DFT results

At the DFT-r2SCAN level, Ca3Pd2Sn3 (C2/m, monoclinic) shows a volume of 25 Å³ per atom. According to DFT-HSE06, K2GeSi6O15 (Cc, monoclinic) has a theoretical least direct gap of 6.65 eV and a theoretical band gap with spin-orbit coupling of 6.51 eV. According to DFT-r2SCAN, Rb3YAc2O6 (C2/m, monoclinic) has a mean electron effective mass of 0.47 electron masses. At the DFT-r2SCAN level, NdNi2As2 (I4/mmm, tetragonal) (remark: metallic, and in good metals electrons carry most of the heat) shows a bulk over shear modulus of 2.07, a longitudinal sound speed of 4.82 km/s, a transverse sound speed of 2.62 km/s, a mean sound speed of 2.92 km/s, a Debye temperature of 340 K and a minimum lattice thermal conductivity of 0.86 W/(m K). According to r2SCAN with the coupling to phonons, Ti6Ru6AsP5 (P-62m, hexagonal) (spin-orbit: if heavy) has a Sommerfeld coefficient γ in r2SCAN, with any correction for spin-orbit coupling of 169.14 mJ/(mol K²). At the DFT-PBEsol level, PbFCl-type NdSF shows a density of 6.302 g/cm³, a mean distance to the nearest neighbour of 2.609 Å, a lattice constant a of 3.891 Å, a lattice constant c of 6.799 Å and a mean distance from S to its 13 nearest neighbours of 3.100 Å. When it is measured, the density is 6.1 g/cm³ (tetragonal PbFCl type, 298 K, directly measured, not X-ray) and a = 3.939, c = 6.916 Å (single crystal, 293 K, single-crystal X-ray diffraction). According to HSE12s, La4CuO7 (C2/m) has a density of states within about 0.4 eV of the Fermi level of 0.044 states/eV per atom. According to DFT-r2SCAN, LaNiRhAl2 (P4/nmm, tetragonal) has an absorption of a small sphere in water (400 to 700 nm) of 19 μm²/μm³ and an absorption of a small sphere in water (700 to 1350 nm) of 5.4 μm²/μm³.